DFT results

Within PBEsol, β-cristobalite silicon dioxide (space group #122) (+0.75% (001) biaxial strain) is found to have a G_H of 29.05 GPa, a VRH Young's modulus of 61.19 GPa, an elastic constant C11 of 84.41 GPa, an elastic constant C12 of -40.42 GPa and an elastic constant C13 of 13.33 GPa. As measured, unstrained SiO2 (amorphous, fused quartz) has a Young's modulus of 70 GPa. As measured, unstrained SiO2 (amorphous, glass) has a shear modulus of 31 GPa. BaBiI (space group #129) was studied in r²SCAN, where its total magnetic moment per atom equals 0.00 Bohr magnetons per atom. NaYPdSn (space group #216) was studied in r²SCAN, where its total magnetic moment per atom equals 0.00 Bohr magnetons per atom. Within PBEsol+DMFT at 600 K with a fixed double counting, Ni2Pd4CuZn (space group #123) (double counting: fixed, kelvin: 600) is found to have a magnetic-ion contribution to the states at the poorer edge of the DMFT gap (0 if there is no gap or a wide band sets it) of 0.0 %. CoAl2 (space group #164) was studied in PBEsol, where its lowest zone-center optical phonon frequency (negative if imaginary) equals 173.7 1/cm. Within r2SCAN+rVV10, Ba7PbCl16 (space group #6) is found to have a heat of formation of -2.83 eV per atom. antiperovskite La3SnN was studied in r²SCAN, where its V/N equals 26.7 Å³ per atom. Li3Br2Cl (space group #164) was studied in r²SCAN, where its V/N equals 19.3 Å³ per atom. fluorite-type PtGa2 (space group Fm-3m) was studied in r²SCAN, where its heat of formation equals -0.63 eV per atom. Within r²SCAN, silver bismuth disulfide (AgBiS2) (space group #12) is found to have a heat of formation of -0.32 eV per atom. Experiment gives AgBiS2 (phase not stated) a formation enthalpy of -118.6 kJ/mol (298 K, EMF). Within r²SCAN, NiPd2Be3 (space group #123) is found to have a total magnetic moment per atom of 0.00 Bohr magnetons per atom. BiScS3 (space group #62) was studied in HSE06, where its calculated band gap E_g equals 2.40 eV. Within rSCAN, OsAl (space group #221) is found to have a V/N of 13.5 Å³ per atom. Within r2SCAN+rVV10, Na2H2S3O10F2 (space group #1) is found to have a V/N of 13.1 Å³ per atom. Within PBEsol, Cd2SSe (space group P-4m2) (+1% uniaxial strain along [001]) is found to have an electron effective mass m* of 0.08 m₀. The (001) surface of BaAgAs (space group #129) was studied in r²SCAN, where its surface energy per unit area equals 0.30 J/m^2. Within PET-OMAD-S (machine-learned potential), rocksalt caesium chloride is found to have a G_H of 6.56 GPa, a VRH Young's modulus of 17.12 GPa, an elastic constant C11 of 33.11 GPa, an elastic constant C12 of 5.30 GPa, an elastic constant C44 of 3.76 GPa and a Voigt-Reuss-Hill Poisson ratio ν_VRH of 0.304. Experiment gives CsCl (CsCl type, Pm-3m) a shear modulus of 10.14 GPa (286 K, Hill average from single-crystal constants, ultrasonic pulse) and a Poisson's ratio of 0.265 (286 K, Hill average from single-crystal constants, ultrasonic pulse). Experiment gives CsCl (cubic, Pm-3m) a Young's modulus of 25 GPa (293 K, polycrystal average from single-crystal data). Within r²SCAN, ZrTaGe2 (space group R-3m) is found to have a bulk modulus of 138 GPa. Within r²SCAN, ScZrTc4 (space group #186) is found to have a total magnetic moment per atom of 0.00 Bohr magnetons per atom. rocksalt nickel monohydride was studied in HSEsol, where its calculated band gap E_g equals 0.00 eV. Within r²SCAN, niobium mononitride (NbN) (space group #166) is found to have a mass per unit volume of 8.30 g cm⁻³, a cohesive energy of the solid of 6.81 eV per atom and a DOS at the Fermi level of 0.503 per eV per atom. Measurements on NbN (NaCl type, Fm-3m) find a cohesive energy of 7.49 eV per atom. Measurements on NbN (δ, cubic, B1 (rock-salt), Fm-3m) find a density of 8.47 g/cm³ (calculated from X-ray lattice constants). molybdenum(IV) selenide (MoSe2) (space group #157) was studied in r2SCAN, of the electrons alone, at long wavelengths, where its birefringence Δn equals 1.848 and its n equals 4.259. Experimentally, MoSe2 (2H, P63/mmc) has a refractive index of 4.83 (at 750 nm, Kramers-Kronig reflectivity). Experimentally, MoSe2 (layered, uniaxial, P63/mmc) has a size of the birefringence of 1.44 (at 1550 nm, optically negative, spectroscopic ellipsometry). Within PBEsol, TiTaRu2 (space group #225) is found to have a lowest zone-center optical phonon frequency (negative if imaginary) of 167.4 1/cm. Within a calculation of effective masses (r2SCAN on HSE06+D3's structure, without spin-orbit coupling), tin(IV) sulfide (SnS2) (space group #7) (remark: or more) is found to have a highest hole effective mass in any crystal direction of 50 m₀. The (0001) surface of α-quartz GeO2 (space group P3121) (7.5 Å film) was studied in r²SCAN (remark: doubtful: it includes the strain energy of another functional's geometry), where its surface energy per unit area equals 1.12 J/m^2. Li2EuAlO4 (space group #121) was studied in r²SCAN, where its heat of formation equals -2.79 eV per atom. Within VASP (PBEsol with hybrid band edges), a cubic GaN crystal with 10^16.5 magnesium atoms per cubic centimeter, grown at 1150 °C and anion share 1 in a hydrogen ambient of 10^−1 bar and subsequently heat-treated at 800 °C (remark: hydrogen from H2 or its compound with the anion, whichever gives it the lower chemical potential) is found to have an acceptor level E_A of 0.127 eV. Within LDA, AlB2-type scandium diboride is found to have a V/N of 9.6 Å³ per atom. Experiment gives ScB2 (P6/mmm) a volume of 10.08 Å³/atom (diffraction). Co2BeGe2 (space group #164) was studied in r²SCAN, where its heat of formation equals -0.07 eV per atom. Li4RuGe (space group #71) was studied in r²SCAN, where its mass per unit volume equals 4.05 g cm⁻³, its formation energy ΔE_cp relative to the most competing phases equals 149 meV atom⁻¹ and its DOS at the Fermi level equals 0.34 per eV per atom. Mo2CoNi (space group Pmmm) was studied in PBEsol, where its lowest zone-center optical phonon frequency (negative if imaginary) equals 125.6 1/cm, its electron-phonon coupling constant λ equals 0.314 and its mean free path of electrons at 300 K equals 8.599 nm. Within r²SCAN, Ba2SrZr2O7 (space group #139) is found to have an optical permittivity ε_opt of 4.18, a lowest optical phonon frequency of -25 1/cm and a highest zone-centre phonon wavenumber with the longitudinal-optical (LO) correction of 763 1/cm.